Computed values

Task: estimate the r²SCAN result for FeGe4Zn (space group #140).
Answer: ΔE_hull 191 meV/atom, cohesive energy 3.43 eV/atom, electronic DOS g(EF) 0.19 per eV per atom, bare electronic specific heat coefficient γ 2.70 mJ/(mol K²) and crystal density 7.36 g/cm³

Task: estimate the r²SCAN+rVV10 result for γ-Cl3CsPb.
Answer: constant-volume heat capacity at 50 K 76.5 J/(mol K), constant-volume heat capacity at 100 K 105.5 J/(mol K), constant-volume heat capacity at 200 K 119.0 J/(mol K), constant-volume heat capacity at 298 K 122.0 J/(mol K), constant-volume heat capacity at 600 K 124.0 J/(mol K) and constant-volume heat capacity at 1000 K 124.5 J/(mol K)
When it is measured, the heat capacity is 121.4 J/(mol K) (298 K, pulse transient).

Q: What does PET-OMAD-S (machine-learned potential) give for hexagonal GaInO3?
A: The softest optical mode frequency at q = 0 (negative if unstable) is 82.63 1/cm, the isotropically averaged linear thermal expansion coefficient (TEC) at 300 K is 6.176 10⁻⁶/K, the linear thermal expansivity normal to the c-axis at 300 K is 7.362 10⁻⁶/K, the linear thermal expansivity along c at 300 K is 3.801 10⁻⁶/K, the heat-capacity-weighted average of the mode Grüneisen parameters at 300 K is 1.184 and the heat capacity at 300 K under constant pressure is 98.15 J/(mol K).

Q: What does r²SCAN give for Ag4InLa5 (space group #123)?
A: The ΔE_hull is 14 meV/atom, the cohesive energy is 3.69 eV/atom, the electronic DOS g(EF) is 0.73 per eV per atom, the bare electronic specific heat coefficient γ is 17.2 mJ/(mol K²) and the crystal density is 7.25 g/cm³.

Q: What does r²SCAN+rVV10 give for B2MoO12Pb6 (space group #63)?
A: The constant-volume heat capacity at 50 K is 151 J/(mol K), the constant-volume heat capacity at 100 K is 246 J/(mol K), the constant-volume heat capacity at 200 K is 344 J/(mol K), the constant-volume heat capacity at 298 K is 401 J/(mol K), the constant-volume heat capacity at 600 K is 475 J/(mol K) and the constant-volume heat capacity at 1000 K is 504 J/(mol K).

Task: estimate the r²SCAN+rVV10 result for Sb3ScTe6 (space group #166).
Answer: lattice vibrational entropy at 50 K 87 J/(mol K), lattice vibrational entropy at 100 K 208 J/(mol K), lattice vibrational entropy at 200 K 364 J/(mol K), lattice vibrational entropy at 298 K 460 J/(mol K), lattice vibrational entropy at 600 K 632 J/(mol K) and lattice vibrational entropy at 1000 K 759 J/(mol K)

Task: estimate the PBEsol+DMFT at 600 K with a fixed double counting, paramagnetic result for cubic Laves phase LuCo2 (space group Fd-3m).
Answer: DMFT gap in the paramagnetic phase 0.0 eV, DMFT quasiparticle mass enhancement m*/mb 1.60, coefficient of the T-linear electronic heat capacity per formula unit in DMFT 12.1 mJ/(mol K²), largest equal-time local moment ⟨m_z²⟩^(1/2) from dynamical mean-field theory (DMFT) 1.50 μ_B and largest long-lived local moment of the paramagnet along a single axis from dynamical mean-field theory 0.37 μ_B
As measured, it has a band gap of 0 eV (a metal, no gap) and a Sommerfeld coefficient of 26.55 mJ/(mol K²) (zero field, at 0 K, low-temperature heat capacity).

Q: What does r²SCAN give for Cu2Nd2O5 (space group #55)?
A: The lattice vibrational entropy at 50 K is 15.3 J/(mol K), the lattice vibrational entropy at 100 K is 56.7 J/(mol K), the lattice vibrational entropy at 200 K is 143.1 J/(mol K), the lattice vibrational entropy at 298 K is 211.5 J/(mol K), the lattice vibrational entropy at 600 K is 352.8 J/(mol K) and the lattice vibrational entropy at 1000 K is 464.4 J/(mol K).

Task: estimate the r²SCAN+rVV10 result for AgCuIn2Te4 (space group #82).
Answer: constant-volume heat capacity at 50 K 98.4 J/(mol K), constant-volume heat capacity at 100 K 158.4 J/(mol K), constant-volume heat capacity at 200 K 187.2 J/(mol K), constant-volume heat capacity at 298 K 193.6 J/(mol K), constant-volume heat capacity at 600 K 198.4 J/(mol K) and constant-volume heat capacity at 1000 K 199.2 J/(mol K)

Q: What does r²SCAN give for Ba5Ag2In (space group I4/mcm)?
A: The ΔE_hull is 10 meV/atom, the cohesive energy is 2.59 eV/atom, the electronic DOS g(EF) is 0.80 per eV per atom, the bare electronic specific heat coefficient γ is 15.12 mJ/(mol K²) and the crystal density is 5.01 g/cm³.

Task: estimate the PBEsol+DMFT result for Se8VW3 (space group #25) ((010) in-plane biaxial strain of -1.5%).
Answer: linear specific heat coefficient γ 8.18 mJ/(mol K²)

Q: What does r²SCAN give for BaCaIn4Mg2 (space group #166)?
A: The ΔE_hull is 83 meV/atom, the cohesive energy is 2.55 eV/atom, the electronic DOS g(EF) is 0.28 per eV per atom, the bare electronic specific heat coefficient γ is 5.36 mJ/(mol K²) and the crystal density is 4.82 g/cm³.

Q: What does PBEsol+DMFT give for Co2NiV (0001) (space group #166) (d_slab = 6.0 Å)?
A: The linear specific heat coefficient γ is 28.460 mJ/(mol K²).

Task: estimate the PBEsol+DMFT result for VSeCl (space group P21/m) (remark: doubtful: the result may owe much to the strain of another method's geometry).
Answer: linear specific heat coefficient γ 15.705 mJ/(mol K²)

Task: estimate the r²SCAN+rVV10 result for amorphous ZnGa2O4 (remark: a learned potential made the glass).
Answer: vibrational entropy at 300 K 2.48 k_B per atom and zero-point vibrational energy (ZPVE) 67.4 meV/atom

Task: estimate the r²SCAN+rVV10 result for amorphous Nb0.66Ta0.13Zn0.08Te0.13O2.315 (remark: a learned potential made the glass).
Answer: vibrational entropy at 300 K 2.45 k_B per atom and zero-point vibrational energy (ZPVE) 70.0 meV/atom

Task: estimate the r²SCAN result for C2GaMn4Si (space group #187).
Answer: ΔE_hull 82 meV/atom, cohesive energy 4.59 eV/atom, electronic DOS g(EF) 0.44 per eV per atom, bare electronic specific heat coefficient γ 8.32 mJ/(mol K²) and crystal density 6.54 g/cm³

Task: estimate the r²SCAN result for Ag6BaGe2 (space group #123).
Answer: ΔE_hull 41 meV/atom, cohesive energy 3.17 eV/atom, electronic DOS g(EF) 0.30 per eV per atom, bare electronic specific heat coefficient γ 6.39 mJ/(mol K²) and crystal density 8.34 g/cm³

Q: What does PET-OMAD-S (machine-learned potential) give for K3LaTe6Y2 (space group #12)?
A: The isotropically averaged linear thermal expansion coefficient (TEC) at 300 K is 19.86 10⁻⁶/K, the heat-capacity-weighted average of the mode Grüneisen parameters at 300 K is 1.426, the heat capacity at 300 K under constant pressure is 300.7 J/(mol K) and the S(298.15 K) is 553.4 J/(mol K).

Q: What does r²SCAN give for Co3Ti2Zr3 (space group #63)?
A: The ΔE_hull is 97 meV/atom, the cohesive energy is 5.26 eV/atom, the electronic DOS g(EF) is 0.91 per eV per atom, the bare electronic specific heat coefficient γ is 17.20 mJ/(mol K²) and the crystal density is 6.84 g/cm³.

Task: estimate the r²SCAN result for Al4O7Sr (space group #15).
Answer: constant-volume heat capacity at 50 K 24 J/(mol K), constant-volume heat capacity at 100 K 73 J/(mol K), constant-volume heat capacity at 200 K 150 J/(mol K), constant-volume heat capacity at 298 K 200 J/(mol K), constant-volume heat capacity at 600 K 264 J/(mol K) and constant-volume heat capacity at 1000 K 286 J/(mol K)

Task: estimate the r²SCAN result for InORb (space group #63).
Answer: ΔE_hull 22 meV/atom, cohesive energy 3.22 eV/atom, electronic DOS g(EF) 0.08 per eV per atom, bare electronic specific heat coefficient γ 0.57 mJ/(mol K²) and crystal density 5.40 g/cm³

Q: What does r²SCAN+rVV10 give for amorphous Ta0.63Hf0.37O2.315 (remark: a learned potential made the glass)?
A: The vibrational entropy at 300 K is 2.47 k_B per atom and the zero-point vibrational energy (ZPVE) is 70.5 meV/atom.

Task: estimate the r²SCAN result for AlCoMnPt (space group #216).
Answer: ΔE_hull 0.0 meV/atom, cohesive energy 5.02 eV/atom, electronic DOS g(EF) 0.21 per eV per atom, bare electronic specific heat coefficient γ 2.00 mJ/(mol K²), crystal density 10.54 g/cm³ and formation energy with SOC -0.704 eV/atom